film of tetragonal NbAs (001) on cubic RuSi (100) | r2SCAN+rVV10 | minimum interfacial distance: 2.54 Å
ordered MgSnAs₁.₅P₀.₅ (C2, monoclinic), As_P center, in the growth that favours it most | r2SCAN+rVV10 with HSE06 band edges | formation energy with the Fermi level at midgap: 0.00 eV
Sr₂Mn(PO₄)(P₂O₇) (P2₁/c, monoclinic), (011) facet, SrO₄ termination above O | r2SCAN+U | occupied surface-state energy relative to the VBM: 0.33 eV | energy separation of unfilled surface states below the conduction-band bottom: 0.21 eV | isotropic part of the surface stress tensor (positive for tension): 1.1 N/m
B2 ScRu | r2SCANh | cell volume per atom: 16.2 Å³/atom; vs experimental value: volume 16.43 Å³/atom (diffraction)